{"compound": "O6Sr2TaV", "space_group": "I4/m, #87", "method": "r²SCAN", "Néel transition temperature [K]": 118, "magnetic transition temperature from mean-field theory (MFT) [K]": 155, "θ_CW [K]": -164, "magnon bandwidth W [meV]": 43, "maximum spin wave speed c_max [km/s]": 26, "velocity of the slowest spin waves [km/s]": 17}
{"compound": "GdSn2", "space_group": "Cmcm", "method": "r²SCAN", "maximum on-site magnetic moment [μ_B]": 7.17, "magnetisation μ_0M [T]": 0.00, "modulus of the electron spin polarization P(E_F) [%]": 0.00, "E(lowest non-FM order) − E(FM) [meV per magnetic atom]": -15}
{"compound": "Hf3Ir12V", "space_group": "P4/mmm, #123", "method": "r²SCAN", "real relative permittivity (n² − k²) at 633 nm": 8.9, "dielectric loss factor ε″ at 633 nm wavelength": 35}
{"compound": "Sc3As2S", "space_group": "P-3m1", "system": "+3.6% biaxial strain in the (0001) plane, other dimensions held", "method": "PET-OMAD-S (machine-learned potential)", "lowest zone-center optical phonon frequency (negative if imaginary) [cm^-1]": 107.8}
{"compound": "perovskite O3RbU", "method": "HSE", "size of the largest magnetic moment inside any uranium atomic sphere [μ_B]": 0.91, "measured": "ordered moment = 0.2 μB (for U, low-temperature neutron powder diffraction)"}
{"compound": "C12H21NO2", "space_group": "P-1, #2", "method": "r²SCAN+rVV10", "effective mass of electrons [m0]": 5.20}
{"compound": "CsLa2CuSe3S", "space_group": "Cmcm", "method": "r²SCAN+rVV10", "electron effective mass along a [m0]": 0.36, "b-axis electron effective mass [m0]": 0.86, "conduction-band effective mass along c [m0]": 1.6}
{"compound": "Al8Cu4Zr", "space_group": "I4/mmm, #139", "method": "r²SCAN", "ħω_p (intraband, unscreened) [eV]": 4.02, "unscreened plasma energy (minimum over polarisation directions) [eV]": 3.79, "lowest plasmon energy [eV]": 16.49, "plasmonic figure of merit −ε′/ε″ at 633 nm": 0.07, "solar absorptivity of the opaque material [%]": 35, "visible light transmittance of a 10 nm film [%]": 15}
{"compound": "FeGe3La", "space_group": "I4mm, #107", "system": "biaxially strained by -0.75% in the (001) plane", "method": "SevenNet-0 (machine-learned potential)", "E_strained − E_unstrained [meV per atom]": 0.848, "mean in-plane stress (negative in compression) [GPa]": -0.954}
{"compound": "C10H18O7", "space_group": "P21, #4", "method": "r²SCAN+rVV10", "average Bader volume per C atom [Å^3]": 6.9, "average Bader volume per H atom [Å^3]": 5.6, "average Bader volume per O atom [Å^3]": 14.9}
{"compound": "ordered Mg0.5Hg0.5S", "space_group": "P3m1, #156", "method": "r²SCAN", "rate of change of the band gap with pressure [meV/GPa]": 40.8, "computed band gap volume deformation potential [eV]": -2.39, "computed a_V (lowest direct gap) [eV]": -2.39, "hydrostatic bulk modulus [GPa]": 58.7}
{"compound": "I6InY", "space_group": "C2, #5", "method": "r²SCAN+rVV10", "atomic volume [Å^3/atom]": 41.0}
{"compound": "AuCuHg2", "space_group": "P4/mmm, #123", "method": "MS0", "DOS within ~0.4 eV of E_F [states/eV per atom]": 0.275}
{"compound": "Cl2N2O4PdRb2", "space_group": "Cmce, #64", "method": "r²SCAN", "energy above the convex hull [meV per atom]": 48, "crystal binding energy relative to isolated atoms [eV per atom]": 3.67, "mass density [g cm⁻³]": 3.25}
{"compound": "Bi7Ta3O18", "space_group": "P1", "method": "r²SCAN", "remark": "signs depend on the cell's orientation", "purely electronic Pockels coefficient r33 [pm/V]": 0.09, "purely electronic Pockels coefficient r42 [pm/V]": 0.18, "purely electronic Pockels coefficient r12 [pm/V]": 0.02, "purely electronic Pockels coefficient r11 [pm/V]": 0.10, "purely electronic Pockels coefficient r62 [pm/V]": -0.14, "purely electronic Pockels coefficient r61 [pm/V]": 0.02}
{"compound": "HfS4V", "space_group": "C2/m, #12", "method": "LAK", "remark": "doubtful: it includes the strain energy of another functional's geometry", "enthalpy of formation [eV per atom]": -1.37}
{"compound": "ordered Ba1.5Sr0.5FeO3", "space_group": "C2, #5", "method": "LDA", "remark": "doubtful: it includes the strain energy of another functional's geometry", "enthalpy of formation [eV per atom]": -2.55}
{"compound": "LaNi2P2Sr", "space_group": "P-3m1, #164", "method": "r²SCAN", "imaginary part of the interband dielectric function at 3 eV": 7.8, "imaginary part of the interband dielectric function at 5 eV": 5.6}
{"compound": "rock salt lanthanum monoxide", "space_group": "Fm-3m, #225", "system": "without spin polarization", "method": "r²SCAN", "mass density [g cm⁻³]": 7.54, "crystal binding energy relative to isolated atoms [eV per atom]": 6.44, "DOS at the Fermi level [per eV per atom]": 0.52}
{"compound": "BaFe3NaO6", "space_group": "Ia-3, #206", "system": "(321) surface plane", "method": "r²SCAN+U", "remark": "may be polar", "surface energy γ [J m⁻²]": 0.83}
{"compound": "PdSi3Y2", "space_group": "Fmmm, #69", "method": "r²SCAN", "ħω_p (intraband, unscreened) [eV]": 3.33, "unscreened plasma energy (minimum over polarisation directions) [eV]": 3.19, "lowest plasmon energy [eV]": 15.54, "solar absorptivity of the opaque material [%]": 52, "visible light transmittance of a 10 nm film [%]": 26, "hyperbolic window width [eV]": 0.00}
{"compound": "Ga3GePt4Y2", "space_group": "P-4m2, #115", "method": "r²SCAN", "shear modulus μ [GPa]": 44.0, "modulus of elasticity in tension [GPa]": 120, "Poisson's ratio": 0.36, "mass density [g cm⁻³]": 11.3, "hydrostatic bulk modulus [GPa]": 147, "universal elastic anisotropy index": 0.28}
{"compound": "Ag2AuMnS4", "space_group": "I-42m, #121", "method": "GGA-PBEsol", "enthalpy of formation [eV per atom]": -0.15}
{"compound": "Ca3Se2Te", "space_group": "P-3m1, #164", "system": "for T = 300 K", "method": "r²SCAN+rVV10", "cutoff frequency for 50% of the phonon heat transport in 100 nm grains [cm^-1]": 81, "cutoff frequency for 90% of the phonon heat transport in 100 nm grains [cm^-1]": 161}
{"compound": "GaAlAsP", "space_group": "I212121", "system": "(110) surface", "method": "r²SCAN+rVV10", "surface energy γ [J m⁻²]": 1.01}
{"compound": "In2Al5P3As4", "space_group": "R3m", "system": "at 3 GPa", "method": "r²SCAN", "atomic volume [Å^3/atom]": 22.5}
{"compound": "Cd3SSe2", "space_group": "Cc, #9", "system": "cadmium vacancy, 4a site at x = 0.02, y = 0.42, z = 0.01, growth conditions giving the lowest defect formation energy", "method": "r²SCAN+rVV10 with HSE06 band edges", "formation energy for E_F in the middle of the band gap [eV]": 1.84}
{"compound": "In2Ni9Y", "space_group": "P4/mbm, #127", "method": "r²SCAN", "computed E_g [eV]": 0.00}
{"compound": "Br13Cu4Rb3Tm2", "space_group": "Pn-3, #201", "method": "r²SCAN+rVV10", "Rb 4p PDOS per atom integrated over occupied states": 6.0, "barycentre of the filled part of the Rb 4p band referenced to the valence band edge E_v [eV]": -11.19, "Tm 5d PDOS per atom integrated over occupied states": 1.8, "Cu 3d PDOS per atom integrated over occupied states": 9.9, "barycentre of the filled part of the Cu 3d band referenced to the valence band edge E_v [eV]": -0.79, "Br 4p PDOS per atom integrated over occupied states": 5.5}
{"compound": "O6SiSr2Ti", "space_group": "P21/m, #11", "method": "r²SCAN", "mass density [g cm⁻³]": 4.35, "energy relative to competing phases [meV per atom]": 82, "crystal binding energy relative to isolated atoms [eV per atom]": 6.28}
{"compound": "ordered Ta0.5Nb0.5Au", "space_group": "Cmm2, #35", "method": "r²SCAN", "remark": "metallic, and in good metals electrons carry most of the heat", "ratio of bulk to shear moduli (K/G)": 5.43, "v_l [km/s]": 3.75, "transverse sound velocity [km/s]": 1.44, "average sound speed v_avg [km/s]": 1.64, "Debye temperature T_D [K]": 187, "amorphous limit of the lattice thermal conductivity [W/mK]": 0.54}
{"compound": "BiGaO6Se", "space_group": "P-31c, #163", "system": "for T = 600 K", "method": "r²SCAN", "cutoff frequency for 50% of the phonon heat transport in 100 nm grains [cm^-1]": 81, "cutoff frequency for 90% of the phonon heat transport in 100 nm grains [cm^-1]": 374}